DFT results

- CoCu₃ (Cmmm, #65): revPBE calculated band gap 0.0 eV
- CsAuS (Cmcm, #63): HSE06 calculated band gap 2.7 eV
- WCrSb₂Cl₂ (P6̄m2, #187): rev-vdW-DF2 calculated band gap 0.0 eV
- ScInN₂ (P4/mmm, #123), -3% biaxial strain in the (001) plane: PBEsol calculated band gap 0.5 eV
- HfZrO4 (Pc): HSE06 calculated band gap 5.7 eV
- Ba2OI2 (Ibam): HSE06 calculated band gap 4.0 eV
- Na₃ScF₆ (P2₁/c, #14): HSE06 calculated band gap 9.3 eV
- zincblende SiGe: PBE calculated band gap 0.6 eV [measured: Si0.5Ge0.5 (alloy, amorphous): optical gap = 1.45 eV (film, hydrogenated a-Si,Ge:H, about 50 at.% Ge, glow discharge, Tauc plot)]
- PbSi₇C₈ (P3m1, #156), at 5 GPa: GFN1-xTB (tight binding) calculated band gap 1.5 eV
- chalcopyrite CdSnP2 (I-42d): HSE06 calculated band gap 1.1 eV [measured: band gap = 1.17 eV (chalcopyrite, direct, lowest interband transition A)]
- Cd₂HgS₂Se (I4̄m2, #119): GLLB-SC calculated band gap 1.2 eV
- CoAl (P4/mmm, #123), on the lattice of TaAl: PBE calculated band gap 0.0 eV [measured: unstrained CoAl (Pm-3m): band gap = 0 eV (metallic, no gap)]
- B20 OsSi: HSE06@PBE calculated band gap 1.0 eV [measured: band gap = 0.34 eV (cubic FeSi type, 300 K)]
- CsBa2Br4Cl (I4/mcm): HSE06 calculated band gap 5.5 eV
- Pd2IBrCl2 (P1): HSE06 calculated band gap 1.4 eV
- HfOS (R3̄m, #166): HSE06 calculated band gap 3.5 eV
- Cu3Au-type Pt₃In, -0.5% biaxial strain in the (001) plane: r2SCAN calculated band gap 0.0 eV [measured: unstrained Pt3In (Cu3Au type, Pm-3m): band gap = 0 eV (a metal, no gap)]
- ScGaAlN₃ (Imm2, #44), on the lattice of ScInAlN3: LDA calculated band gap 1.5 eV
- K3TlF4 (I4/mmm): DD-r2SCANH with spin-orbit coupling calculated band gap 6.8 eV
- stangersite (SnGeS3) (P21/c): PBE calculated band gap 1.8 eV [measured: band gap = 2.23 eV]
- PbRuSe₄ (Cmmm, #65): AM05 calculated band gap 0.0 eV
- LaCd₃P₃ (P6₃/mmc, #194): HSE06 calculated band gap 1.1 eV [measured: band gap = 0.73 eV (hexagonal ScAl3C3-type, powder, diffuse reflectance)]
- β1-Cu₃Al, at 5 GPa: PBE calculated band gap 0.0 eV
- PtGeO₄ (P2/m, #10): HSE06 calculated band gap 1.4 eV